First-principles data

When bulk Nb5Se4 (I4/m) is measured, the band gap is 0 eV (a metal, no gap). According to HSE, the (101) surface of Nb5Se4 in I4/m (12.9 Å film) has a computed band gap of 0.00 eV.

At the evGW0@r²SCAN level, Bi2SnTeSe4 in P1, #1 shows a computed band gap of 1.31 eV.

At the HISS level, β-Cu3Ti shows a computed band gap of 0.00 eV.

According to HSE, Sr2Cu2TeSeF2 in P4mm, #99 has a computed band gap of 2.28 eV.

According to GGA-PBEsol, MgTlBiCl6 in P312, #149 (ε_biax = +2.4% in the (11-20) plane, all other strains zero) has a computed band gap of 3.54 eV.

According to r²SCAN+rVV10, La5GaSe4 in I4/m, #87 has a computed band gap of 0.00 eV.

At the optB88-vdW level, Cu2ZnPbSe4 in I-42m, #121 shows a computed band gap of 0.00 eV.

According to HSE, FeTc2O8 in C2/m, #12 has a computed band gap of 0.64 eV.